Compound	Space group	Case	Method	Remark	Result	experiment
CaO$_{6}$S$_{2}$	R3, No. 146	-	r2SCAN+rVV10	-	volume 17 Å³ per atom	-
As$_{3}$Ir$_{4}$La$_{2}$Sc	P$\bar{4}$m2, No. 115	-	r2SCAN	-	electrons per atom (filled shells, Ir 5d) 8.0; band centre from the Fermi level (filled shells, Ir 5d) -3.13 eV; electrons per atom (filled shells, As 4s) 1.5; band centre from the Fermi level (filled shells, As 4s) -12.38 eV; electrons per atom (filled shells, As 4p) 3.5; band centre from the Fermi level (filled shells, As 4p) -4.86 eV	-
Y2Co3Al9	Cmcm	-	r2SCAN	-	mean Bader charge (Y) 1.47 e; mean Bader charge (Co) -3.52 e; mean Bader charge (Al) 0.85 e	-
B$_{3}$Ru$_{2}$	P6$_{3}$/mmc, No. 194	-	r2SCAN	-	shear modulus 190 GPa; Young's modulus 475 GPa	-
Mo$_{3}$Nb$_{3}$W$_{2}$	Immm, No. 71	-	r2SCAN	-	calculated band gap with spin-orbit coupling 0.00 eV	-
BiMg$_{5}$	Cmmm, No. 65	-	r2SCAN	-	resistivity times mean free path along worst axis 11.6 ×10⁻¹⁶ Ω m²	-
Al$_{4}$CaNi$_{2}$Y	Amm2, No. 38	-	r2SCAN	-	reflectance (450 nm) 53 %; reflectance (550 nm) 50 %; reflectance (633 nm) 49 %; reflectance (650 nm) 50 %	-
B$_{3}$Cr$_{5}$	I4/mcm, No. 140	+1.5% biaxial strain in the (001) plane	r2SCAN	-	volume 9 Å³ per atom	unstrained B3Cr5 (I4/mcm): volume = 9.18 Å³/atom (diffraction)
AgCdO$_{4}$V	Pnma, No. 62	-	r2SCAN	-	mean Bader charge (Ag) 0.70 e; mean Bader charge (Cd) 1.41 e; mean Bader charge (V) 2.24 e; mean Bader charge (O) -1.09 e	-
AgCo	R$\bar{3}$m, No. 166	+1.6% biaxial strain in the (0001) plane, other dimensions held	PBEsol+DMFT	-	largest lasting moment of a d shell in the paramagnet 1.598 μB; largest instantaneous moment of a d shell 1.856 μB	-
Ba$_{3}$O$_{7}$Ta$_{2}$	Cmmm, No. 65	-	r2SCAN+rVV10	-	energy of formation -3.1 eV per atom	-
Mo$_{2}$SSe$_{2}$Te	P3m1, No. 156	-	r2SCAN+rVV10	-	mean Bader basin volume (Mo) 14.1 Å³; mean Bader basin volume (Te) 27.4 Å³; mean Bader basin volume (Se) 24.3 Å³; mean Bader basin volume (S) 22.4 Å³	-
Ba4HfAs4	P42/nmc	at 300 K	r2SCAN+rVV10	-	lattice thermal conductivity (a) 1.3 W/(m K); lattice thermal conductivity (b) 1.3 W/(m K); lattice thermal conductivity (c) 1.3 W/(m K)	-
CuInSr	C2/m, No. 12	-	r2SCAN	-	interband ε2 (0.5 eV) 55; interband ε2 (0.75 eV) 48; interband ε2 (1 eV) 38; interband ε2 (1.25 eV) 32; interband ε2 (1.5 eV) 19; interband ε2 (2 eV) 13	-
GePtSc	Pnma, No. 62	-	PBEsol + SOC	-	phonon energy below which half of the resistivity at 77 K lies 9.8 meV	-
CaNa$_{2}$NpTe$_{4}$	P2/m, No. 10	-	r2SCAN+rVV10	-	calculated band gap 0.8 eV	-
Fm$\bar{3}$m SrCl$_{2}$ (110)/Imma SiB$_{3}$ (010) interface	-	-	r2SCAN+rVV10	-	work of separation 0.47 J/m²; shortest distance across 2.33 Å; interface dipole -1.45 eV	-
CoH$_{6}$Li$_{3}$	C2/m, No. 12	-	r2SCAN	-	mean electron mass 1.10 electron masses	-
non-crystalline GeS (atomic ratio Ge:S = 49:51)	-	-	r2SCAN	a learned potential made the glass	static dielectric constant 19.006	-
Ca2ScF7	P21/c	-	r2SCAN	-	electron mass (at 9° from a) 44 m_e	-
Ca$_{2}$O$_{10}$Si$_{2}$TiZr	P$\bar{1}$, No. 2	niobium substitutional on titanium	r2SCAN with HSE06 band edges	further charges may be stable	transition level above valence band (+1/0) 3.94 eV	-
rock-salt gallium nitride	-	-	r2SCANh	-	static permittivity 48	GaN (hexagonal, P63mc): static permittivity = 9 (298 K)
SrBi2O6	P63/mcm	-	r2SCAN	-	bulk over shear modulus 2.59; longitudinal sound speed 4.30 km/s; transverse sound speed 2.17 km/s; mean sound speed 2.44 km/s; Debye temperature 287 K; minimum lattice thermal conductivity 0.75 W/(m K)	-
TaNbCu3Ru3	P4mm	on the lattice of TaNbCu3Al3	r2SCAN	-	lowest optical phonon at the zone centre (negative if imaginary) 88.48 cm⁻¹	-